Task: estimate the r²SCAN result for r-BN (space group R3m).
Answer: mean atomic volume 9.3 Å3/atom
Experimentally, BN (F-43m) has a volume of 5.91 Å³/atom (diffraction).

Task: estimate the optB88-vdW result for Li (space group Im-3m).
Answer: mean atomic volume 19.9 Å3/atom
Measurements on Li (Im-3m) find a volume of 21.63 Å³/atom (293 K, diffraction).

Task: estimate the GGA-PBEsol result for BeZn2S3 (space group P3m1, no. 156).
Answer: mean atomic volume 17.6 Å3/atom

Q: What does r²SCAN give for BaGeF6 (space group R-3m, no. 166)?
A: The mean atomic volume is 13.8 Å3/atom.
As measured, it has a volume of 13.63 Å³/atom (diffraction).

Q: What does r2SCAN+rVV10 give for PbThO3 (space group C2/m) (no spin)?
A: The mean atomic volume is 17.1 Å3/atom.

Q: What does r²SCAN give for Lu2Pd2Pb (space group P4/mbm)?
A: The mean atomic volume is 21.4 Å3/atom.
Measurements on it find a volume of 21.07 Å³/atom (diffraction).

Task: estimate the PET-MAD-S 1.6 (machine-learned potential) result for hexagonal Na3P (+2% equibiaxial strain in (0001)).
Answer: mean atomic volume 23.9 Å3/atom
Measurements on unstrained Na3P (P63/mmc) find a volume of 23.32 Å³/atom (165 K, diffraction).

Q: What does GGA-PBEsol give for CrVO4-type TlPO4?
A: The mean atomic volume is 13.2 Å3/atom.
Experimentally, it has a volume of 12.73 Å³/atom (diffraction).

Q: What does r2SCAN+D4 give for Y2HfO4Cl2 (space group I4/mmm)?
A: The mean atomic volume is 15.3 Å3/atom.

Task: estimate the PET-OMat-S (machine-learned potential) result for rock salt LaSe (space group Fm-3m, no. 225) (+0.5% equibiaxial strain in (001)).
Answer: mean atomic volume 28.7 Å3/atom
Measurements on unstrained LaSe (Fm-3m) find a volume of 27.60 Å³/atom (diffraction).

Task: estimate the r2SCAN+U result for Li3Ni2O2F3 (space group I4/mmm, no. 139).
Answer: mean atomic volume 8.6 Å3/atom

Task: estimate the r²SCAN result for YScS (space group P4/nmm, no. 129).
Answer: mean atomic volume 23.0 Å3/atom

Q: What does r²SCAN give for Sc2CdGa (space group Fm-3m, no. 225)?
A: The mean atomic volume is 20.2 Å3/atom.

Q: What does PET-MAD-S 1.6 (machine-learned potential) give for CsO (space group Immm, no. 71) (+2.4% equibiaxial strain in (001))?
A: The mean atomic volume is 27.2 Å3/atom.
In the lab, unstrained CsO (Immm) shows a volume of 26.11 Å³/atom (diffraction).

Q: What does r²SCAN give for TcSiP (space group Cmc2_1, no. 36)?
A: The mean atomic volume is 14.3 Å3/atom.

Task: estimate the r2SCAN+rVV10 result for ordered GeTe0.5Se0.5 (space group R-3m, no. 166).
Answer: mean atomic volume 26.2 Å3/atom

Q: What does DFT-LDA give for In4NAs3 (space group R3m, no. 160)?
A: The mean atomic volume is 24.0 Å3/atom.

Q: What does PET-MAD-S 1.6 (machine-learned potential) give for rutile SnO2 (space group P42/mnm) (+0.75% biaxial strain in the (001) plane)?
A: The mean atomic volume is 12.2 Å3/atom.
As measured, unstrained SnO2 (P42/mnm) has a volume of 11.97 Å³/atom (diffraction).

Q: What does GFN1-xTB (tight binding) give for c-BAs (-0.8% equibiaxial strain in (111))?
A: The mean atomic volume is 12.9 Å3/atom.
When unstrained BAs (F-43m) is measured, the volume is 13.63 Å³/atom (diffraction).

Q: What does r2SCAN+rVV10 give for SnNbSe2 (space group P63/mmc)?
A: The mean atomic volume is 23.3 Å3/atom.

Task: estimate the r²SCAN result for Na2RuO3 (space group C2/m, no. 12).
Answer: mean atomic volume 11.1 Å3/atom
As measured, Na2RuO3 (C2/c) has a volume of 11.30 Å³/atom (diffraction).

Task: estimate the r²SCAN result for KNa2B3O6 (space group P1, no. 1).
Answer: mean atomic volume 12.0 Å3/atom

Task: estimate the GGA-PBEsol result for CuAl6 (space group R-3, no. 148).
Answer: mean atomic volume 15.4 Å3/atom

Q: What does r²SCAN give for Zr2NiGa8 (space group P4/mmm, no. 123)?
A: The mean atomic volume is 16.4 Å3/atom.

Q: What does GGA-PBEsol give for ordered In0.25Al0.75P (space group R3m, no. 160)?
A: The mean atomic volume is 21.6 Å3/atom.

Task: estimate the PET-OMAD-S (machine-learned potential) result for B2 TiRu (space group Pm-3m).
Answer: mean atomic volume 14.1 Å3/atom
Experimentally, it has a volume of 14.42 Å³/atom (diffraction).

Task: estimate the r2SCAN+rVV10 result for Hg2CdO2 (space group C2/m, no. 12).
Answer: mean atomic volume 16.5 Å3/atom

Q: What does GGA-PBE give for 2H-Au (-1.6% equibiaxial strain in (11-20))?
A: The mean atomic volume is 17.9 Å3/atom.
Experimentally, unstrained Au (P63/mmc) has a volume of 17.77 Å³/atom (diffraction).

Q: What does GGA-PBE give for CdSe (space group Fm-3m)?
A: The mean atomic volume is 23.9 Å3/atom.
As measured, CdSe (P63mc) has a volume of 28.05 Å³/atom (diffraction).

Task: estimate the r2SCANh result for MgCd2WO6 (space group R3, no. 146).
Answer: mean atomic volume 12.1 Å3/atom

Q: What does PET-OMAD-S (machine-learned potential) give for D022-TiGa3 (space group I4/mmm, no. 139)?
A: The mean atomic volume is 15.2 Å3/atom.
Experiment gives TiGa3 (I4/mmm) a volume of 15.75 Å³/atom (diffraction).

Q: What does r2SCAN+rVV10 give for Ba2ScAuSi2 (space group P-4m2, no. 115)?
A: The mean atomic volume is 26.8 Å3/atom.